Task: estimate the DFT (r2SCAN) result for Zn4MnSe5 (Cm).
Answer: volume 23.2 Å3/atom

Q: What does vdW-DF2 give for Ti4SnC2Se (P-6m2)?
A: The D(E) averaged from about 0.4 eV below to about 0.4 eV above E_F is 0.464 states/eV per atom.

Task: estimate the DFT (r2SCAN) result for SrAuAs (P-6m2) (at 2 GPa).
Answer: cell length a 4.451 angstrom, c lattice constant 12.64 angstrom, crystallographic density D_x 8.262 g/cm3, mean NN distance 2.812 angstrom, shortest center-to-vertex distance in the Sr coordination polyhedron 3.293 angstrom and longest Sr bond length in the first coordination shell 3.360 angstrom

Q: What does DFT (r2SCAN) give for LaAu4Sn12 (Im-3)?
A: The volume is 26.1 Å3/atom.

Task: estimate the DFT (r2SCAN) result for ZrTa2Pd9 (I4/mmm).
Answer: Ta–Pd nearest-neighbor distance 2.75 angstrom, nearest-neighbour Pd–Pd distance 2.77 angstrom and Zr–Pd nearest-neighbor distance 2.77 angstrom

Task: estimate the DFT (r2SCAN) result for Y3Ni8In (R3m).
Answer: R at λ = 450 nm 50 %, R at λ = 550 nm 56 %, R at λ = 633 nm 59 % and R at λ = 650 nm 59 %

Q: What does DFT (r2SCAN) give for the (101) surface of Co5Si2B (I4/mcm)?
A: The work function is 4.58 eV.

Task: estimate the r2SCAN+rVV10 result for CaBiSe2F (P4/nmm) (at 300 K).
Answer: third-order force as a percentage of the second-order force for classical thermal displacements 21, percent of heat-carrying phonon scattering due to four-phonon processes 8 and wave-like tunneling share of κ_L in percent 7

Task: estimate the DFT (r2SCAN) result for LaYCu2GeSi (P3m1).
Answer: 5d-projected electron count per La site in the occupied bands 2.1, barycentre of the filled part of the La 5d band referenced to the Fermi energy -2.47 eV, 4f-projected electron count per La site in the occupied bands 0.2, barycentre of the filled part of the La 4f band referenced to the Fermi energy -1.75 eV, 4d-projected electron count per Y site in the occupied bands 2.0 and barycentre of the filled part of the Y 4d band referenced to the Fermi energy -2.74 eV

Q: What does PET-MAD-S 1.6 (machine-learned potential) give for Fe6AlGaSi4 (I4/mmm) (+3% uniaxial strain along [001], other dimensions held) (remark: without LO-TO splitting)?
A: The highest phonon wavenumber at q = 0 (without LO–TO splitting) is 412 cm⁻¹.

Task: estimate the hybrid DFT (HSE06) result for MgZn2Cl6 (Ibam).
Answer: calculated minimum direct band gap 6.04 eV and calculated energy gap including spin-orbit interaction 6.00 eV

Q: What does r2SCAN+U give for AgNiAuO4 (Imma) (remark: without LO-TO splitting)?
A: The highest phonon wavenumber at q = 0 (without LO–TO splitting) is 581 cm⁻¹.

Task: estimate the DFT (r2SCAN) result for SrAgSn3 (Cmcm).
Answer: density of states at the Fermi level with spin-orbit coupling 0.29 per eV per atom

Q: What does DFT-PBEsol give for the (11-20) surface of Y3Se2 (R-3m) (7.8 Å film)?
A: The work function is 3.02 eV.

Task: estimate the DFT (r2SCAN) result for Sr2MgCu4Ge3 (P-4m2).
Answer: R at λ = 450 nm 40 %, R at λ = 550 nm 49 %, R at λ = 633 nm 59 % and R at λ = 650 nm 60 %

Task: estimate the DFT (r2SCAN) result for NbO (Pm-3m).
Answer: C11 565 GPa, C12 108 GPa and C44 123 GPa

Task: estimate the DFT (r2SCAN) result for BaPdGa6 (P4/mmm) (+1% biaxial strain in the (001) plane) (remark: doubtful).
Answer: D(E) averaged from about 0.2 eV below to about 0.2 eV above E_F 0.340 states/eV per atom

Task: estimate the Boltzmann equation in r2SCAN+rVV10 result for Hg5Te4Se (R3m).
Answer: mean fractional phonon linewidth ⟨Γ/ω⟩ at T = 300 K from vdW-corrected r²SCAN 14.4 %

Q: What does DFT (r2SCAN) give for Cu2CdTiS4 (I-42m) (uniaxial ε_[100] = -1.5%, ε_⊥ = 0) (remark: doubtful)?
A: The ε_∞ (isotropic average) is 9.657 and the orientationally averaged refractive index in the long-wavelength limit is 3.107.

Task: estimate the DFT (r2SCAN) result for Ti3Ru2Rh (P4/mmm).
Answer: bulk modulus 222 GPa

Task: estimate the r2SCAN+D3(BJ) result for gamma-GaSe (R3m).
Answer: volume 24.5 Å3/atom
In the lab, GaSe (P63/mmc) shows a volume of 24.24 Å³/atom (diffraction).

Q: What does HSE06+D3 give for Be2PoTe (I-42d)?
A: The calculated minimum direct band gap is 2.23 eV, the calculated energy gap including spin-orbit interaction is 1.61 eV, the crystallographic density D_x is 6.58 g/cm3 and the E_compound − E_competing phases is 2 meV atom⁻¹.

Task: estimate the HSE06 + spin-orbit coupling result for half-Heusler HfRhSb (F-43m).
Answer: undoped Seebeck coefficient at 900 K 244 uV/K

Task: estimate the DFT (r2SCAN) result for BaCo2Ga9 (P6/mmm).
Answer: hyperbolic spectral bandwidth Δ(ħω) 0.00 eV and absorptive part ε_2 of the interband dielectric function averaged from 800 to 2500 nm 24

Q: What does DFT (r2SCAN) give for Ca3Au2Zn3 (Cmcm)?
A: The absorption cross section per particle volume (C_abs/V) for a small sphere immersed in water, 400 to 700 nm is 27 μm²/μm³ and the absorption cross section per particle volume (C_abs/V) for a small sphere immersed in water, 700 to 1350 nm is 4.4 μm²/μm³.

Task: estimate the DFT (r2SCAN) result for TaGe2 (I4/mcm).
Answer: crystallographic density D_x 10.04 g/cm3, mean NN distance 2.705 angstrom, cell length a 6.308 angstrom, c lattice constant 5.420 angstrom and average nearest-neighbor distance at the 15-coordinate Ge site 3.134 angstrom
Experimentally, TaGe2 (CrSi2 type, P6222) has a density of 11.392 g/cm³ (X-ray density).

Task: estimate the DFT (r2SCAN) result for Sc9Te2 (Cmc21).
Answer: bulk modulus 65 GPa

Q: What does DFT (r2SCAN) give for NaCl-type TmAs?
A: The absorption cross section per particle volume (C_abs/V) for a small sphere immersed in water, 400 to 700 nm is 12 μm²/μm³ and the absorption cross section per particle volume (C_abs/V) for a small sphere immersed in water, 700 to 1350 nm is 3.4 μm²/μm³.

Q: What does DFT (r2SCAN) give for LaHfNbN3 (P21/m)?
A: The unscreened free-carrier plasma energy ħω_p is 2.56 eV, the minimum Drude plasma frequency over polarization directions is 1.84 eV, the first (lowest) plasmon energy is 13.79 eV, the total solar absorptance of an opaque surface is 60 %, the T_lum (film thickness 10 nm) is 42 % and the hyperbolic spectral bandwidth Δ(ħω) is 0.00 eV.

Task: estimate the r2SCAN+rVV10 result for Ta4MoSe10 (Cm).
Answer: ħω_p 1.18 eV, rms band velocity at the Fermi level 2.57 ×10⁵ m/s, product of electrical resistivity ρ and carrier mean free path λ 102 ×10⁻¹⁶ Ω m², min. plasma freq. 1.05 eV, ħω_p (max) 1.34 eV and ρλ product along the best axis 88.1 ×10⁻¹⁶ Ω m²

Q: What does r2SCAN+U give for BaCuO2 (P3121)?
A: The magnetization is 0.18 T.

Q: What does PBEsol+D3(BJ) give for GaAlPSb (Pmm2) (biaxial ε_∥ = +1%, (010) plane) (remark: doubtful: the gap is so narrow that the bands may be crossed or inverted)?
A: The calculated VBM–CBM gap is 0.14 eV.